Calculated properties

Formula & Symmetry & Case & Functional & Atomic volume [A^3/atom] & measured \\
\hline
C$_{12}$H$_{10}$CuN$_6$S$_2$ & No. 15 & - & r²SCAN+rVV10 & 10.7 & - \\
MgCoGa & No. 129 & - & GGA-PBEsol & 15.5 & - \\
ScNbH4 & P4/mmm & - & r²SCAN & 8.3 & - \\
C$_6$H$_8$Cl$_2$N$_2$Ni & No. 13 & - & r²SCAN+rVV10 & 10.7 & - \\
Al$_8$N$_2$AsP$_3$Sb$_2$ & No. 5 & - & SevenNet-0 (machine-learned potential) & 19.6 & - \\
WCo$_5$Pt$_6$ & No. 65 & - & r²SCAN & 13.7 & - \\
Cd$_3$Se$_2$Te & No. 10 & - & r²SCAN & 24.9 & - \\
MoGaAl & Cmcm & - & HSE06 & 14.9 & - \\
Zr$_6$MoAu & No. 139 & - & r²SCAN & 21.1 & - \\
Re$_3$B & No. 63 & - & r²SCANh & 12.2 & volume 12.21 Å³/atom (diffraction) \\
IrRb2Cl2F4 & No. 12 & - & r²SCAN & 21.0 & - \\
Pd$_3$PtIn$_2$Te$_6$ & No. 164 & - & r²SCAN+rVV10 & 24.7 & - \\
ZrPtGe & No. 186 & - & r²SCAN & 18.0 & ZrPtGe (Pnma): volume 16.91 Å³/atom (295 K, diffraction) \\
YMgZn & Pnma & - & r²SCAN & 22.2 & - \\
MoReS$_2$Te$_2$ & No. 44 & - & r²SCAN & 22.2 & - \\
Zr$_3$NiPt$_2$ZnGa$_2$ & No. 38 & - & r²SCAN & 16.9 & - \\
DyO(NO$_3$) & No. 54 & - & r²SCANh & 11.6 & - \\
UCr2K2S6 & No. 12 & - & r²SCAN & 24.0 & - \\
La$_3$NiSn$_2$ & No. 62 & - & r²SCAN & 29.9 & - \\
Nd2AuP3 & Pnma & - & r²SCAN & 22.0 & Nd2AuP3 (P21/c): volume 21.30 Å³/atom (diffraction) \\
Rh2Ga2Ge & P-3m1 & - & GGA-PBEsol & 15.4 & - \\
NbRuNiAl & No. 119 & - & GGA-PBEsol & 13.8 & - \\
epsilon-Fe$_3$C & - & - & r²SCAN & 10.2 & Fe3C (Pnma): volume 9.68 Å³/atom (180 K, diffraction) \\
Ti$_4$AlN$_3$ & No. 194 & +2% biaxial strain parallel to (10$\bar{1}$0) & MACE-MPA-0 (machine-learned potential) & 11.6 & unstrained Ti4AlN3 (P63/mmc): volume 11.33 Å³/atom (diffraction) \\
Sc$_2$Pt & No. 62 & - & r²SCAN & 20.4 & volume 20.24 Å³/atom (diffraction) \\
Rb2H2Te & C2/c & +0.8% biaxial strain in the (100) plane & GGA-PBEsol & 30.0 & - \\
cadmoselite (CdSe) & - & +2% uniaxial strain parallel to [1$\bar{1}$00] & MACE-MPA-0+D3(BJ) (machine-learned potential) & 29.1 & unstrained CdSe (P63mc): volume 28.05 Å³/atom (diffraction) \\
TiGaSi & No. 63 & +2.4% biaxial strain parallel to (001) & r²SCAN & 15.4 & - \\
Co$_2$O(AsO$_4$) & No. 58 & - & r²SCAN+U & 12.9 & - \\
ordered AgTe$_{0.5}$S$_{0.5}$ & No. 5 & - & r²SCAN & 23.3 & - \\
Sr$_5$In & No. 65 & - & r²SCAN & 45.3 & - \\
SnS2 & I4/mcm & - & LDA & 21.0 & - \\